At the r2SCAN meta-GGA level, Fe<sub>4</sub>GaSb<sub>3</sub> (space group P6<sub>3</sub>/mmc) (remark: the magnetic order is undecided) shows a maximum local magnetic moment of 2.54 μB, a saturation magnetic polarisation J<sub>s</sub> of 0.01 T, a modulus of the electron spin polarization P(E<sub>F</sub>) of 4 % and an E(lowest non-FM order) − E(FM) of -63 meV per magnetic atom.
At the r2SCAN meta-GGA level, HfTi<sub>4</sub>InGaC<sub>3</sub> (space group R3m) shows a formation enthalpy of -0.87 eV per atom.
When Sr3Ru2O7 (I4/mmm) is measured, the volume is 12.96 Å³/atom (diffraction). According to DFT (PBEsol), Sr<sub>3</sub>Ru<sub>2</sub>O<sub>7</sub> (bilayer strontium ruthenate) (space group I4/mmm) has an atomic volume of 12.8 Å3/atom.
According to r2SCAN+U+rVV10, MgV<sub>2</sub>Br<sub>6</sub> (space group C2/m) has an energy per unit area required to peel a layer from the bulk of 12.9 meV/Å², an E<sub>exf</sub> per atom of 53 meV/atom, an ionization potential (IP) of the isolated layer of 6.03 eV and a single-layer electron affinity of 2.81 eV.
According to r2SCAN meta-GGA, Cu2PdSiSe4 (space group I-42m) (remark: metallic, and in good metals electrons carry most of the heat) has a ratio of bulk modulus to shear modulus of 4.17, a longitudinal speed of sound of 4.16 km s⁻¹, a v<sub>t</sub> of 1.77 km s⁻¹, an average elastic wave velocity v<sub>m</sub> of 2.01 km s⁻¹, a Debye temperature (Θ<sub>D</sub>) of 216 K and a minimal lattice thermal conductivity (k<sub>min</sub>) of 0.56 W/mK.
According to r2SCAN+rVV10, BaSrZnS<sub>3</sub> (space group Pnma) has a constant-volume specific heat capacity at 298 K of 0.363 kJ/(kg K).
According to HSE06 + spin-orbit coupling, antifluorite magnesium germanide (space group Fm-3m) has a Seebeck coefficient at zero doping and 300 K with 1/τ(E) ∝ DOS(E) of -425 uV/K, a Seebeck coefficient at zero doping and 600 K with 1/τ(E) ∝ DOS(E) of -268 uV/K and a Seebeck coefficient at zero doping and 900 K with 1/τ(E) ∝ DOS(E) of -193 uV/K.
At the r2SCAN+rVV10 level, C<sub>15</sub>H<sub>11</sub>MnN<sub>12</sub> (space group P-1) shows a net spin moment of 0.10 Bohr magnetons per atom.
At the r2SCAN meta-GGA level, half-Heusler TaCoSn shows a maximum polar-mode LO frequency ω<sub>LO</sub> of 316 cm-1.
At the r2SCAN meta-GGA level, RuRh<sub>5</sub>Pt<sub>6</sub> (space group Immm) shows a mean net atomic charge of Ru from Bader analysis of 0.46 e, a mean net atomic charge of Rh from Bader analysis of 0.17 e and a mean net atomic charge of Pt from Bader analysis of -0.22 e.
According to SG4, a (1 0 0)-oriented MgLaCuGa<sub>2</sub> surface (space group I-4m2) (film thickness 8.5 Å) has a vacuum work function of 3.07 eV.
According to HSE06 hybrid DFT, Ba<sub>4</sub>Nb<sub>3</sub>VO<sub>12</sub> (space group Im-3m) has a calculated bandgap E<sub>g</sub> for a single spin orientation of 1.48 eV.